First-principles data

Within r²SCAN, PdPb4 [Ccce] is found to have a lattice parameter a of 6.795 Å, a lattice parameter b of 12.31 Å, a lattice parameter c of 6.641 Å, a calculated density of 11.19 g/cm3, a mean nearest-neighbour (NN) spacing of 2.888 Å and an average distance from Pd to its 8 nearest neighbors of 2.909 Å.
Within rVV10, Sn2PbGeSe8 [P2/m] is found to have a lattice parameter a of 7.103 Å, a lattice parameter b of 4.013 Å, a lattice parameter c of 10.91 Å, a calculated density of 6.164 g/cm3, a mean nearest-neighbour (NN) spacing of 2.800 Å and a β (conventional cell) of 95.63 degrees.
Within PBE+U, Co5NiO8 [R3m] is found to have a lattice parameter a of 5.730 Å and a lattice parameter c of 14.21 Å.
Within HSE, a Co atom occupying a Mg lattice site in ilmenite-type MgGeO3 [R-3] (dopant: Co, 25%) is found to have a lattice parameter a of 4.940 Å, a lattice parameter c of 13.79 Å, a mean dopant–neighbour distance over the 6 closest atoms of 2.125 Å and an atomic volume change ΔΩ/Ω_0 of 0.438 %.
Ga8P5As3 [P1] was studied in r²SCAN, where its lattice parameter a equals 3.913 Å, its lattice parameter b equals 8.737 Å and its lattice parameter c equals 10.35 Å.
Within r²SCAN, a Cd atom occupying a Ga lattice site in MgGaAlO4 [C2/m] (substitution level 1/6) is found to have a lattice parameter a of 9.426 Å, a lattice parameter b of 2.852 Å, a lattice parameter c of 9.559 Å, a mean dopant–neighbour distance over the 6 closest atoms of 2.171 Å and an atomic volume change ΔΩ/Ω_0 of 2.550 %.
Within r²SCAN, LiNbRhIn [F-43m] is found to have a lattice parameter a of 6.315 Å, a calculated density of 8.378 g/cm3 and a mean nearest-neighbour (NN) spacing of 2.734 Å.
double perovskite Ba2NiWO6 was studied in r2SCAN+U, where its lattice parameter a equals 8.087 Å. Experimentally, it has a = 8.075 Å (polycrystal, powder X-ray diffraction).